DFT results

Q: What does GW (G0W0 from HSE06) give for Ca3Zn2P4 (space group C2/m)?
A: The calculated E_g^dir is 0.54 eV, the quasiparticle renormalization factor Z at the VBM is 0.76 and the Z factor at the conduction band edge is 0.77.

Q: What does DFT-HSE06 give for ludwigite-type Ni₂MnO₂(BO₃)?
A: The calculated E_g^dir is 2.72 eV.

Task: estimate the DFT-HSE06 result for Cs₂NiGeBr₆ (space group Fm-3m).
Answer: calculated E_g^dir 2.38 eV

Task: estimate the DFT-HSE06 result for Heusler Ru₂CrSn.
Answer: calculated E_g^dir 0.20 eV

Q: What does DFT-HSE06 give for Tl₂HgCl₂ (space group Cmcm)?
A: The calculated E_g^dir is 1.62 eV, the calculated electronic band gap E_g with SOC included is 1.18 eV and the calculated smallest direct gap including spin–orbit coupling (SOC) is 1.35 eV.

Task: estimate the DFT-HSE06 result for Fr₅RbH₆ (space group C2/m).
Answer: calculated E_g^dir 2.87 eV, calculated electronic band gap E_g with SOC included 2.83 eV and calculated smallest direct gap including spin–orbit coupling (SOC) 2.83 eV

Task: estimate the DFT-HSE06 result for C₁₀H₁₆AgF₆N₄P (space group C2/c).
Answer: calculated E_g^dir 3.52 eV and calculated electronic band gap E_g with SOC included 3.50 eV

Task: estimate the MS2 result for La₁₀OSe₁₄ (space group I4₁/acd).
Answer: calculated E_g^dir 1.81 eV

Q: What does DFT-HSE06 give for Ag3SnTe3 (space group R-3)?
A: The calculated E_g^dir is 1.22 eV, the ρ is 5.66 g/cm3 and the formation energy with respect to competing phases is 72 meV/atom.

Task: estimate the r2SCAN+rVV10 result for YScI₆ (space group C2).
Answer: calculated E_g^dir 2.43 eV and calculated electronic band gap E_g with SOC included 2.12 eV

Task: estimate the DFT-HSE06 result for C₁₈H₂₀N₄O₈ (space group P-1).
Answer: calculated E_g^dir 3.23 eV and calculated electronic band gap E_g with SOC included 3.20 eV

Task: estimate the DFT-HSE06 result for KMg₂MoF₈ (space group C2/m).
Answer: calculated E_g^dir 4.66 eV

Q: What does QSGW with the vertex give for Li2MoO3(TeO3) (space group P21/c) (on the r2SCAN structure)?
A: The calculated E_g^dir is 5.86 eV.

Q: What does DFT-HSE06 give for Li6TeO6 (space group R-3)?
A: The calculated E_g^dir is 5.24 eV, the calculated electronic band gap E_g with SOC included is 5.05 eV and the calculated smallest direct gap including spin–orbit coupling (SOC) is 5.25 eV.

Q: What does QSGW with the vertex give for rocksalt SrS (space group Fm-3m) (on the r2SCAN+rVV10 structure)?
A: The calculated E_g^dir is 5.07 eV.
In the lab, SrS (Fm-3m) shows a smallest direct gap of 4.83 eV (NaCl type, single crystal, 2 K, direct gap at X point).

Task: estimate the DFT-HSE06 result for AgZn(SeO₄)₂ (space group C2/m).
Answer: calculated E_g^dir 1.96 eV

Q: What does DFT-HSE06 give for RbCeZnTe₃ (space group Cmcm)?
A: The calculated E_g^dir is 2.31 eV.

Q: What does DFT-HSE06 give for Cs₂Pa₃O₈ (space group C2/m)?
A: The calculated E_g^dir is 0.66 eV.

Q: What does DFT-HSE06 give for ZnZrO₃ (space group R-3c)?
A: The calculated E_g^dir is 5.41 eV and the calculated electronic band gap E_g with SOC included is 5.36 eV.

Task: estimate the r2SCAN+rVV10 result for CsTlMgBr4 (space group P21/m).
Answer: calculated E_g^dir 4.00 eV and calculated electronic band gap E_g with SOC included 3.57 eV

Q: What does DFT-HSE06 give for K₃NdAc₂Te₆ (space group C2/m) (remark: 4f levels left out)?
A: The calculated E_g^dir is 2.41 eV, the calculated electronic band gap E_g with SOC included is 2.00 eV and the calculated smallest direct gap including spin–orbit coupling (SOC) is 2.13 eV.

Task: estimate the DFT-HSE06 result for LiPSe₂ (space group Cc).
Answer: calculated E_g^dir 1.67 eV and calculated electronic band gap E_g with SOC included 1.55 eV

Task: estimate the DFT-HSE06 result for Hf₂Te₃Se (space group P-3m1).
Answer: calculated E_g^dir 0.20 eV and calculated electronic band gap E_g with SOC included 0.00 eV

Task: estimate the DFT-HSE06 result for AgIrO₄ (space group P-1).
Answer: calculated E_g^dir 0.50 eV

Task: estimate the DFT-HSE06 result for Ca₂MnAl₂Si₄BO₁₆ (space group P-1).
Answer: calculated E_g^dir 1.40 eV

Q: What does B3LYP give for LuFe₂O₄ (space group R-3m)?
A: The calculated E_g^dir is 1.62 eV.
As measured, it has an optical gap of 0.5 eV (roughly, the onset of charge transfer from Fe²⁺ to Fe³⁺, at an unstated temperature, from optical transmittance, on a single crystal).

Task: estimate the DFT-HSE06 result for Cu₂ZnF₈ (space group P2₁/c).
Answer: calculated E_g^dir 3.16 eV and calculated electronic band gap E_g with SOC included 3.09 eV

Task: estimate the DFT-PBEsol result for beta-RuP₄ (space group P-1).
Answer: calculated E_g^dir 1.24 eV
In experiments on it, the band gap is 0.64 eV (h, triclinic, powder, 400 to 550 K, thermal gap, twice the resistivity activation energy, resistivity vs temperature).

Q: What does DFT-HSE06 give for Ca₂MnVO₇ (space group Cm)?
A: The calculated E_g^dir is 3.38 eV.

Q: What does DFT-r2SCAN give for NaSF5 (space group Pnma)?
A: The calculated E_g^dir is 5.82 eV.

Task: estimate the DFT-HSE06 result for CsAs (space group P-62m).
Answer: calculated E_g^dir 1.28 eV and calculated electronic band gap E_g with SOC included 1.20 eV

Task: estimate the DFT-HSE06 result for AgCl2F2 (space group P4/mbm).
Answer: calculated E_g^dir 2.40 eV